compound; space group; system; observed; method; result
ZnTe; F-43m; +2% uniaxial strain along [111]; unstrained ZnTe (F-43m): shear modulus 23.5 GPa, Young's modulus 60 GPa (polycrystal, 298 K), Poisson's ratio 0.3 (isotropic average of measured elastic constants), longitudinal speed of sound 3.8 km/s (298 K); DFT (PBEsol); "Voigt–Reuss–Hill shear modulus 24.01 GPa; E_VRH 61.91 GPa; strain energy per atom 2.126 meV/atom; Poisson's ratio (Hill) 0.289; longitudinal acoustic velocity (polycrystalline average) 3.777 km s⁻¹"
CdHgTe2; P3m1; -; -; r2SCAN+D3(BJ); "Voigt–Reuss–Hill shear modulus 13.46 GPa; E_VRH 36.50 GPa; elastic stiffness coefficient c11 61.38 GPa; elastic stiffness coefficient c12 36.04 GPa; elastic stiffness coefficient c13 28.03 GPa"
β-copper(I) iodide; P6₃mc; -; -; DFT (PBEsol); "Voigt–Reuss–Hill shear modulus 16.60 GPa; E_VRH 44.76 GPa; elastic stiffness coefficient c11 72.01 GPa; elastic stiffness coefficient c12 40.20 GPa; elastic stiffness coefficient c13 32.51 GPa"
tetragonal Hg1 Mg2 Se1 Te2; I-4m2; -; -; PET-OMAD-S (machine-learned potential); "Voigt–Reuss–Hill shear modulus 10.70 GPa; E_VRH 29.42 GPa; elastic stiffness coefficient c11 58.06 GPa; elastic stiffness coefficient c12 27.38 GPa; elastic stiffness coefficient c13 35.45 GPa; elastic stiffness coefficient c33 42.35 GPa"
zincblende beryllium telluride; -; -; BeTe (F-43m): C11 89 GPa (film, Raman frequencies of folded acoustic phonons); PET-OMAD-S (machine-learned potential); "Voigt–Reuss–Hill shear modulus 38.35 GPa; E_VRH 94.35 GPa; elastic stiffness coefficient c11 94.39 GPa; elastic stiffness coefficient c12 40.23 GPa; elastic stiffness coefficient c44 48.42 GPa; Poisson's ratio (Hill) 0.230"
cubic N4 Sc1 Zr3; Pm-3m; -; -; DFT (PBEsol); "Voigt–Reuss–Hill shear modulus 166.5 GPa; E_VRH 411.2 GPa; highest zone-center phonon frequency of the computed cell 509.5 cm^-1; mixing energy relative to ZrN and ScN in the Fm-3m structure -31.22 meV/atom; Poisson's ratio (Hill) 0.235; longitudinal acoustic velocity (polycrystalline average) 8.481 km s⁻¹"
zinc-blende ZnSe; F-43m; -; shear modulus 29.1 GPa, Young's modulus 70 GPa (CVD material), C11 85.9 GPa (zinc blende), C12 48.8 GPa (cubic ZnS structure), C44 44 GPa (cubic, 293 K); DFT (PBEsol); "Voigt–Reuss–Hill shear modulus 28.82 GPa; E_VRH 75.37 GPa; elastic stiffness coefficient c11 89.30 GPa; elastic stiffness coefficient c12 53.43 GPa; elastic stiffness coefficient c44 39.59 GPa"
trigonal ordered CdSe₀.₅Te₀.₅; P3m1; -; -; bond-order (force field); "Voigt–Reuss–Hill shear modulus 17.90 GPa; E_VRH 47.21 GPa; elastic stiffness coefficient c11 66.01 GPa; elastic stiffness coefficient c12 35.75 GPa; elastic stiffness coefficient c13 28.01 GPa; elastic stiffness coefficient c33 74.81 GPa"
rhombohedral sodium bifluoride (NaHF₂); R-3m; -; -; DFT (PBEsol); "Voigt–Reuss–Hill shear modulus 10.72 GPa; E_VRH 29.06 GPa; elastic stiffness coefficient c11 43.82 GPa; elastic stiffness coefficient c12 18.04 GPa; elastic stiffness coefficient c13 27.36 GPa"
tetragonal Ba1 Mo2 O6 Sr1; P4/mmm; -; -; PET-OMat-S (machine-learned potential); "Voigt–Reuss–Hill shear modulus 51.60 GPa; E_VRH 138.9 GPa; elastic stiffness coefficient c11 202.5 GPa; elastic stiffness coefficient c12 128.6 GPa; elastic stiffness coefficient c13 122.6 GPa; elastic stiffness coefficient c33 204.5 GPa"
cubic ordered Na₁.₇₅Li₀.₂₅Se; P-43m; -; -; DFT (PBEsol); "Voigt–Reuss–Hill shear modulus 14.59 GPa; E_VRH 36.92 GPa; highest zone-center phonon frequency of the computed cell 260.9 cm^-1; mixing energy relative to Li₂Se and Na₂Se in the Fm-3m structure 19.57 meV/atom; Poisson's ratio (Hill) 0.265; longitudinal acoustic velocity (polycrystalline average) 4.127 km s⁻¹"
rhombohedral lithium metaarsenate (LiAsO₃); R-3c; -; -; SevenNet-l3i5+D3(BJ) (machine-learned potential); "Voigt–Reuss–Hill shear modulus 23.74 GPa; E_VRH 60.41 GPa; elastic stiffness coefficient c11 113.5 GPa; elastic stiffness coefficient c12 52.57 GPa; elastic stiffness coefficient c13 2.60 GPa; elastic stiffness coefficient c33 78.34 GPa"
trigonal platinum ditelluride (PtTe₂); P-3m1; -; -; PET-OMAD-S (machine-learned potential); "Voigt–Reuss–Hill shear modulus 23.73 GPa; E_VRH 63.24 GPa; elastic stiffness coefficient c11 150.7 GPa; elastic stiffness coefficient c12 53.64 GPa; elastic stiffness coefficient c13 51.69 GPa; elastic stiffness coefficient c33 51.77 GPa"
trigonal As2 B6 N3 P1; P31m; -; -; MACE-MPA-0 (machine-learned potential); "Voigt–Reuss–Hill shear modulus 88.64 GPa; E_VRH 230.4 GPa; highest zone-center phonon frequency of the computed cell 834.9 cm^-1; Poisson's ratio (Hill) 0.300; Vickers hardness (empirical model) 13.38 GPa; longitudinal acoustic velocity (polycrystalline average) 8.676 km s⁻¹"
rocksalt sodium bromide; -; -; shear modulus 11.58 GPa (NaCl structure, polycrystal, 298 K, Voigt-Reuss-Hill average of single-crystal constants, from single-crystal elastic constants), Young's modulus 29 GPa, C11 40.37 GPa (single crystal, 298 K), C12 10.13 GPa (NaCl type, single crystal, 298 K, adiabatic), C44 9.98 GPa (300 K), Poisson's ratio 0.264 (rock salt, 295 K, Hill average of single-crystal constants, ultrasonic pulse); DFT-LDA; "Voigt–Reuss–Hill shear modulus 14.18 GPa; E_VRH 36.12 GPa; elastic stiffness coefficient c11 57.67 GPa; elastic stiffness coefficient c12 11.02 GPa; elastic stiffness coefficient c44 10.04 GPa; Poisson's ratio (Hill) 0.274"
tetragonal Fe7 Mn1 Ni5 Pt1; P4mm; -; -; MACE-MPA-0 (machine-learned potential); "Voigt–Reuss–Hill shear modulus 86.29 GPa; E_VRH 222.2 GPa; elastic stiffness coefficient c11 318.0 GPa; elastic stiffness coefficient c12 63.80 GPa; elastic stiffness coefficient c13 136.0 GPa; elastic stiffness coefficient c33 263.7 GPa"
B2 CaPd; -; -; -; DFT (PBEsol); "Voigt–Reuss–Hill shear modulus 21.16 GPa; E_VRH 57.11 GPa; elastic stiffness coefficient c11 79.79 GPa; elastic stiffness coefficient c12 55.22 GPa; elastic stiffness coefficient c44 30.44 GPa; Poisson's ratio (Hill) 0.350"
cubic Ge2 Ru1 W1; Fm-3m; -; -; PET-OMAD-S (machine-learned potential); "Voigt–Reuss–Hill shear modulus 57.40 GPa; E_VRH 158.3 GPa; elastic stiffness coefficient c11 306.5 GPa; elastic stiffness coefficient c12 174.5 GPa; elastic stiffness coefficient c44 52.29 GPa; Poisson's ratio (Hill) 0.379"
trigonal C3 Hf1 Ta2; P-3m1; -; -; PET-OMat-S (machine-learned potential); "Voigt–Reuss–Hill shear modulus 189.5 GPa; E_VRH 464.3 GPa; elastic stiffness coefficient c11 520.7 GPa; elastic stiffness coefficient c12 145.2 GPa; elastic stiffness coefficient c13 176.8 GPa; elastic stiffness coefficient c33 493.9 GPa"
Na; Im-3m; at 2 GPa; "Na (Im-3m) at ambient pressure: shear modulus 2.1 GPa (Voigt-Reuss-Hill average of measured elastic constants), C11 7 GPa (single crystal, 300 K), C12 6.2 GPa (300 K), C44 4.19 GPa (single crystal, 299 K, adiabatic); Na (bcc, Im-3m) at ambient pressure: Young's modulus 6.8 GPa, Poisson's ratio 0.32 (polycrystal, derived from measured elastic moduli)"; PET-OMAD-S (machine-learned potential); "Voigt–Reuss–Hill shear modulus 3.49 GPa; E_VRH 9.72 GPa; elastic stiffness coefficient c11 15.88 GPa; elastic stiffness coefficient c12 14.21 GPa; elastic stiffness coefficient c44 8.07 GPa; Poisson's ratio (Hill) 0.390"
CuAu-ordered Ga₀.₅Al₀.₅As; -; -; -; PET-OMat-S (machine-learned potential); "Voigt–Reuss–Hill shear modulus 39.47 GPa; E_VRH 97.99 GPa; total energy with respect to the Pmc21 structure -5.00 meV/atom"
tetragonal Ca1 Li2 O4 Pb1; I-42m; -; -; MACE-MPA-0 (machine-learned potential); "Voigt–Reuss–Hill shear modulus 18.90 GPa; E_VRH 51.53 GPa; elastic stiffness coefficient c11 178.3 GPa; elastic stiffness coefficient c12 47.21 GPa; elastic stiffness coefficient c13 44.48 GPa; elastic stiffness coefficient c33 50.61 GPa"
tetragonal Ba1 Cu2 Se2; I4/mmm; -; -; DFT (PBEsol); "Voigt–Reuss–Hill shear modulus 24.74 GPa; E_VRH 65.92 GPa; elastic stiffness coefficient c11 121.8 GPa; elastic stiffness coefficient c12 26.54 GPa; elastic stiffness coefficient c13 47.26 GPa"
Heusler LuPd₂In; -; -; -; PET-OMAD-S (machine-learned potential); "Voigt–Reuss–Hill shear modulus 31.48 GPa; E_VRH 86.54 GPa; elastic stiffness coefficient c11 136.4 GPa; elastic stiffness coefficient c12 104.1 GPa; elastic stiffness coefficient c44 49.03 GPa; Poisson's ratio (Hill) 0.374"